DFT results

NiGeSe$_2$ (P4/nmm, tetragonal) was studied in r2SCAN+rVV10, where its density of electronic states g(E) within roughly 0.2 eV on either side of the Fermi level equals 0.319 states/eV per atom.
Within r2SCAN+D3(BJ), Mo2SSe2Te (R3m) (+1.2% biaxial strain in the (0001) plane) is found to have a volume of 21.2 A^3/atom.
K$_2$PbCuF$_8$ (P-1, triclinic) was studied in DFT-r2SCAN, where its electron effective mass along a direction 10° from the reciprocal axis c* equals 1.0 m_e, its electron effective mass at 14° from the a axis equals 2.2 m_e and its m$_e$* at 12° from the (010) plane normal equals 5.4 m_e.
In the lab, TiRhAs (Pnma) shows a volume of 14.88 Å³/atom (diffraction). Within r2SCAN+rVV10, TiRhAs (Pnma) is found to have a volume of 14.8 A^3/atom.
A missing Se atom in ordered WSe$_{0.5}$S$_{1.5}$ (Pm, monoclinic) was studied in r2SCAN+rVV10 with HSE06 band edges, where its (0/−1) level relative to the valence band maximum equals 1.04 eV and its (0/−1) level's depth below the conduction band minimum equals 0.50 eV.
Within DFT-r2SCAN, La$_2$Pd$_3$PtGe$_4$ (P-4m2, tetragonal) (remark: metallic, and in good metals electrons carry most of the heat) is found to have a B/G ratio of 3.29, a longitudinal wave velocity of 4.28 km/s, a transverse sound velocity of 1.99 km/s, a mean sound velocity v$_m$ of 2.24 km/s, a characteristic Debye temperature Θ of 248 K and a minimum lattice contribution to the thermal conductivity of 0.64 W m-1 K-1.
Sc$_4$ZrN$_4$ (I4/m, tetragonal) was studied in PBEsol with the coupling to phonons, where its linear specific heat coefficient equals 6.42 mJ/(mol K²).
Mg$_2$VIr$_3$ (Cmmm, orthorhombic) was studied in DFT-r2SCAN, where its B$_0$ equals 189 GPa.
Within DFT-r2SCAN, BaInGa$_2$Ge (C2, monoclinic) is found to have a density of electronic states g(E) within roughly 0.2 eV on either side of the Fermi level of 0.238 states/eV per atom.
Within DFT-PBEsol, CaV$_3$O$_8$ (C2/m, monoclinic) is found to have a density of electronic states g(E) within roughly 0.4 eV on either side of the Fermi level of 0.314 states/eV per atom, a spin polarization P close to the Fermi level of 83.28 % and a maximum local spin moment of 0.823 μ_B.
Within r2SCAN with HSE06 band edges, interstitial Li in carborundum (SiC) (P3m1, trigonal) (in the growth that favours it most) is found to have a defect formation enthalpy with the Fermi energy at midgap of 1.23 eV.
Sr$_3$Sb$_2$O (Pbam, orthorhombic) was studied in r2SCAN+rVV10, where its average atomic basin volume of strontium from Bader analysis equals 20.2 Å^3, its average atomic basin volume of antimony from Bader analysis equals 46.6 Å^3 and its average atomic basin volume of oxygen from Bader analysis equals 19.6 Å^3.
Ni2RuRh3 (Fddd) was studied in DFT-r2SCAN, where its (ρλ)_max (worst transport axis) equals 11.4 ×10⁻¹⁶ Ω m² and its transport spin polarisation equals -20 %.
CaLa$_3$S$_4$ (Pm-3m, cubic) was studied in r2SCAN+rVV10, where its mean ε2 over 800–2500 nm (interband only, no Drude term) equals 3.5.
Within DFT-r2SCAN, Y$_2$IrAl$_3$ (P6$_3$/mmc, hexagonal) is found to have an elastic constant C$_{11}$ of 193 GPa, an elastic constant C$_{12}$ of 52.2 GPa, an elastic constant C$_{13}$ of 72.6 GPa, an elastic constant C$_{33}$ of 230 GPa and an elastic constant C$_{44}$ of 90.9 GPa.
Fe$_6$Al$_2$B (Fm-3m, cubic) was studied in r2SCAN + SOC, where its spin contribution to the magnetization equals 1.59 T.
Within DFT-r2SCAN, FeRh4ZnIn2 (P4/mmm) is found to have a magnetic moment of 0.57 Bohr magnetons per atom.
Within r2SCAN+rVV10 with HSE06 band edges, a missing Zn atom in AgZnGaTe$_3$ (Cm, monoclinic) (in the growth that favours it most) (remark: further charges may be stable) is found to have a defect formation enthalpy with the Fermi energy at midgap of 0.17 eV.
Within r2SCAN+U, Ca$_2$CrSbO$_6$ (P2$_1$/c, monoclinic) is found to have an average atomic basin volume of calcium from Bader analysis of 11.2 Å^3, an average atomic basin volume of chromium from Bader analysis of 7.7 Å^3, an average atomic basin volume of antimony from Bader analysis of 8.6 Å^3 and an average atomic basin volume of oxygen from Bader analysis of 12.6 Å^3.
ErCoGa5 (P4/mmm) was studied in DFT-r2SCAN, where its unscreened plasma energy of the conduction electrons equals 4.83 eV, its lowest of the three principal unscreened plasma energies equals 3.70 eV, its lowest bulk plasmon energy equals 14.99 eV, its absorptance averaged over the solar spectrum in the opaque limit equals 41 %, its daylight transmittance of a 10 nm film equals 16 % and its hyperbolic bandwidth equals 0.00 eV.
Within DFT-HSE06, a (100)-oriented perovskite strontium hafnium sulfide surface (Pnma, orthorhombic) (terminated by 2 S, with Sr beneath, from the bulk band edges) is found to have a VBM depth below vacuum of 6.75 eV.
Within r2SCAN shifted to the HSE06 gap, sillenite bismuth silicon oxide is found to have a direct-transition absorption onset at α = 10 × 10⁴ cm⁻¹ of 4.50 eV, a direct absorption coefficient at 589 nm of 0.00 per μm and a η$_{max}$ of an ideal 0.5 μm thick solar cell (direct transitions only) of 0.0 %.
Within r2SCAN with HSE06 band edges, a missing O atom in clinoenstatite (magnesium metasilicate) (site 4e at 0.39 0.22 0.51, in the growth that favours it most) (remark: further charges may be stable) is found to have a charge-state +2 formation energy (E$_F$ at the VB maximum) of -4.96 eV, a charge-state 0 formation energy (E$_F$ at the VB maximum) of 1.35 eV, a charge-state -1 formation energy (E$_F$ at the VB maximum) of 7.95 eV and a charge-state -2 formation energy (E$_F$ at the VB maximum) of 14.92 eV.
Within DFT-r2SCAN, ScNbCo$_2$Bi$_2$ (Pmn2$_1$, orthorhombic) is found to have a maximum phonon frequency of 291 cm⁻¹, a maximum longitudinal phonon frequency at the Gamma point of 291 cm⁻¹, a mean phonon frequency of 174 cm⁻¹, a Θ$_D$ from the first moment of the phonon DOS of 333 K, a widest gap in the phonon density of states of 27 cm⁻¹ and a vibrational energy at 0 K of 32.3 meV atom⁻¹.
Within DFT-HSE06, substitutional Si on the P site (site 3 of 3) in Ga$_4$Al$_3$P$_3$Sb$_4$ (R3m, rhombohedral) (8.33% Si) is found to have a calculated gap between the highest occupied and lowest unoccupied levels of 0.000 eV.
Within r2SCAN+rVV10, Rb2LaNdS4 (P2/m) is found to have an energy offset between the first and second valence bands of 0.00 eV.
Within DFT-r2SCAN, BiGaO3 (Pcca) is found to have a mass per unit volume of 7.79 g/cc, an E$_{hull}$ (compound itself excluded from the hull) of 16 meV atom⁻¹ and a crystal binding energy relative to isolated atoms of 4.41 eV per atom.
Substitutional Li on the Hg site in wurtzite-stannite Cu$_2$HgGeS$_4$ (Pmn2$_1$, orthorhombic) (in the growth that favours it most) was studied in r2SCAN with HSE06 band edges, where its defect formation enthalpy with the Fermi energy at midgap equals 0.19 eV.
Within DFT-HSE06, BaPbSe$_2$ (Pmm2, orthorhombic) is found to have a calculated min. direct gap of 1.60 eV, a bandgap calculated with spin–orbit coupling (SOC) of 0.84 eV and a calculated lowest direct bandgap including spin-orbit interaction of 0.84 eV.
Cs$_2$K$_3$TlF$_6$ (C2/m, monoclinic) was studied in DFT-r2SCAN, where its energy offset between the first and second valence bands equals 0.95 eV.
Within DFT-HSE06, a neutral Al antisite on the Co site in Zr$_3$Co$_2$PdAl$_3$ (P31m, trigonal) (27-atom cell) is found to have a density of electronic states g(E) within roughly 0.4 eV on either side of the Fermi level of 0.307 states/eV per atom.
Within DFT-r2SCAN, HfRu$_3$C (Pm-3m, cubic) is found to have a ΔH$_f$ of -0.40 eV per atom.